With HSE06 hybrid DFT, we obtain for double perovskite MoMgSr$_{2}$O$_{6}$ (#87) a net magnetic moment μ of 0.00 Bohr magnetons per atom.
Calculations on Ca2MgCd3 (P63/mmc) with r2SCAN meta-GGA yield a crystal density of 4.80 g cm⁻³, a signed distance to the hull of all other phases (positive above) of -5 meV/atom, a cohesive energy (E$_{coh}$) of 1.84 eV per atom and an electronic DOS g(E$_{F}$) of 0.46 per eV per atom.
Calculations on Ta$_{2}$SrO$_{6}$ (#162) with r2SCAN meta-GGA yield a crystal density of 6.98 g cm⁻³, a signed distance to the hull of all other phases (positive above) of 35 meV/atom and a cohesive energy (E$_{coh}$) of 7.09 eV per atom.
With HSE06 hybrid DFT, we obtain for Na$_{3}$PO$_{4}$ (#122) a computed E$_{g}$^dir of 6.44 eV.
Calculations on rock-salt BaSe (Fm-3m) with GW (G0W0 from PBEsol) yield a computed band gap of 3.06 eV. In experiments on BaSe (Fm-3m), the band gap is 3.7 eV.
With PET-OMat-S (machine-learned potential), we obtain for HfSiC$_{2}$ (#160) a lowest ω$_{opt}$(Γ) (< 0 if imaginary) of 127.9 cm-1.
With HSE06 hybrid DFT, we obtain for K6BiH2Br (Pmn21) a computed band gap of 1.92 eV.
With PET-MAD-S 1.6+D3(BJ) (machine-learned potential), we obtain for beta-Li3N (P63/mmc) (+1.5% uniaxial strain along [1-100]) a strain-induced change in total energy of 0.634 meV/atom and a uniaxial stress (tension positive) of 1.713 GPa.
With r2SCAN meta-GGA, we obtain for U2RuC2 (I4/mmm) a maximum local moment m$_{max}$ of 0.90 Bohr magnetons and a magnitude of the spin polarisation P at the Fermi energy of 53 %.
With r2SCAN meta-GGA, we obtain for Zn$_{6}$Sc$_{5}$La (#123) a crystal density of 5.33 g cm⁻³, a signed distance to the hull of all other phases (positive above) of 15 meV/atom, a cohesive energy (E$_{coh}$) of 3.12 eV per atom and an electronic DOS g(E$_{F}$) of 0.84 per eV per atom.
Calculations on BeKBO$_{3}$ (#176) with r2SCAN meta-GGA yield an electronic dielectric constant of 2.44.
With r2SCAN meta-GGA, we obtain for Mn3IrC (Pm-3m) an E(lowest non-FM order) − E(FM) of -209 meV per magnetic atom.
With r2SCAN meta-GGA, we obtain for Zn$_{3}$LuK$_{2}$Ge$_{3}$ (#156) a formation enthalpy of -0.32 eV per atom.
With an optimally tuned hybrid with spin-orbit coupling, we obtain for Sn2TeO7 (C2221) a computed band gap of 3.12 eV.
With r2SCAN, of the electrons alone, at long wavelengths, we obtain for HfOF$_{2}$ (#123) a refractive index (RI) of 1.646 and a linear birefringence of 0.375.
With r2SCAN meta-GGA, we obtain for PbGeO3 (Pm-3m) a crystal density of 9.61 g cm⁻³, a signed distance to the hull of all other phases (positive above) of 177 meV/atom and a cohesive energy (E$_{coh}$) of 4.51 eV per atom. Experimentally, PbGeO3 (phase not stated) has a density of 6.54 g/cm³ (single crystal).
With r2SCAN+rVV10, we obtain for AuLu$_{2}$KO$_{4}$ (#187) a mean atomic volume of 15.2 Å3/atom.
Calculations on HfSi$_{5}$C$_{4}$Ge$_{2}$ (#25) with GGA-PBE (remark: doubtful: the average over energy may be far from the value at the Fermi level itself, and can even change the other way) yield an electronic density of states near the Fermi level (within about 0.4 eV) of 0.186 states/eV per atom.
With r2SCAN meta-GGA, we obtain for Sr2HfO4 (Cmce) a crystal density of 6.52 g cm⁻³, a signed distance to the hull of all other phases (positive above) of 14 meV/atom and a cohesive energy (E$_{coh}$) of 6.49 eV per atom.
With PET-OMat-S (machine-learned potential), we obtain for TiZrHfN$_{3}$ (#107) a lowest ω$_{opt}$(Γ) (< 0 if imaginary) of 136.9 cm-1.
Calculations on Pd2Sn4Sb3 (R-3m) (no spin) with r2SCAN meta-GGA yield a bulk modulus K of 67 GPa.
Calculations on TaI$_{3}$Br$_{2}$ (#2) with r2SCAN+rVV10 yield a crystal density of 5.55 g cm⁻³, a signed distance to the hull of all other phases (positive above) of 3 meV/atom and a cohesive energy (E$_{coh}$) of 3.34 eV per atom.
Calculations on GaTl$_{3}$F$_{6}$ (#163) with GGA-PBE yield a mean atomic volume of 21.4 Å3/atom.
Calculations on Bi$_{4}$Th$_{3}$ (#220) with r2SCAN meta-GGA yield a formation enthalpy of -0.80 eV per atom.
Calculations on TaLaON$_{2}$ (#5) with HSE06 hybrid DFT yield a computed E$_{g}$^dir of 2.18 eV. Experimentally, TaLaON2 (alloy, Imma) has a band gap of 2.0 eV (optical measurement).
With WC, we obtain for the zincblende ZnS (110) surface (#216) (film thickness 9.5 Å) a CBM depth below vacuum of 3.72 eV. In experiments on the (110) surface of ZnS (F-43m), the surface electron affinity is 3.8 eV ((110) face, photoemission ionisation energy minus band gap).
With DFT-LDA, we obtain for IrPt2B3 (P63/mmc) an attenuation length at a wavelength of 30.4 nm from time-dependent DFT of 12.1 nm, an attenuation length at a wavelength of 58.4 nm from time-dependent DFT of 5.4 nm, a reflectivity at 30.4 nm (TDDFT) of 2.79 % and a reflectivity at 58.4 nm (TDDFT) of 25.8 %.
With r2SCAN meta-GGA, we obtain for Sn$_{2}$Co$_{3}$Nb$_{2}$ (#115) a maximum local moment m$_{max}$ of 1.54 Bohr magnetons, a J$_{s}$ of 0.31 T, a magnitude of the spin polarisation P at the Fermi energy of 94 % and an E(lowest non-FM order) − E(FM) of 21 meV per magnetic atom.
With GGA-PBEsol, we obtain for ordered Sc$_{0.5}$In$_{0.5}$N (#160) a lowest ω$_{opt}$(Γ) (< 0 if imaginary) of 106.1 cm-1, an orientationally averaged electronic relative permittivity ε$_{r}$,∞ of 7.105 and an orientationally averaged refractive index in the long-wavelength limit of 2.666.
Calculations on ZnRbSb (#194) with HSE06 hybrid DFT yield a computed band gap of 1.27 eV.
With GGA-PBE, we obtain for Ni$_{7}$Si$_{2}$P$_{10}$ (#12) a mean atomic volume of 13.6 Å3/atom.
Calculations on Zr$_{3}$MoN$_{4}$ (#187) with GGA-PBEsol yield a mean atomic volume of 11.2 Å3/atom.